Simulation summary

NiInHfSe3 in #63
functional: HSE06
maximum absolute site-projected moment within Ni spheres: 0.90 μ_B

MgTi3S6 in #164
functional: HSE06
maximum absolute site-projected moment within Ti spheres: 0.75 μ_B

Bi2CuIrO8 in #65
functional: HSE06
maximum absolute site-projected moment within Cu spheres: 0.72 μ_B
maximum absolute site-projected moment within Ir spheres: 0.61 μ_B

Ba4YPd3O12 in #166
functional: HSE06
maximum absolute site-projected moment within Pd spheres: 0.12 μ_B

Zn2FeAl3O8 in R-3m
functional: HSE06
maximum absolute site-projected moment within Fe spheres: 4.04 μ_B

CuMn2CrO6 in P1
functional: HSE06
maximum absolute site-projected moment within Mn spheres: 3.33 μ_B
maximum absolute site-projected moment within Cr spheres: 2.38 μ_B
maximum absolute site-projected moment within Cu spheres: 0.73 μ_B

PbFe2F8 in #121
functional: HSE06
maximum absolute site-projected moment within Fe spheres: 4.06 μ_B
maximum absolute site-projected moment within F spheres: 0.12 μ_B

NaPbVF6 in P-31c
functional: HSE06
maximum absolute site-projected moment within V spheres: 1.55 μ_B

Ba3MnSb2O9 in #164
functional: HSE06
maximum absolute site-projected moment within Mn spheres: 4.22 μ_B
expt.: Ba3MnSb2O9 (C2/c): ordered moment = 4.08 μB (for Mn, 2.3 K, powder neutron diffraction)

NaPdF6 in #148
functional: HSE06
maximum absolute site-projected moment within Pd spheres: 0.45 μ_B

Tl3AgMn2Br9 in #164
functional: HSE06
maximum absolute site-projected moment within Mn spheres: 4.37 μ_B
maximum absolute site-projected moment within Ag spheres: 0.13 μ_B

K2NaRuF6 in #14
functional: HSE06
maximum absolute site-projected moment within Ru spheres: 0.65 μ_B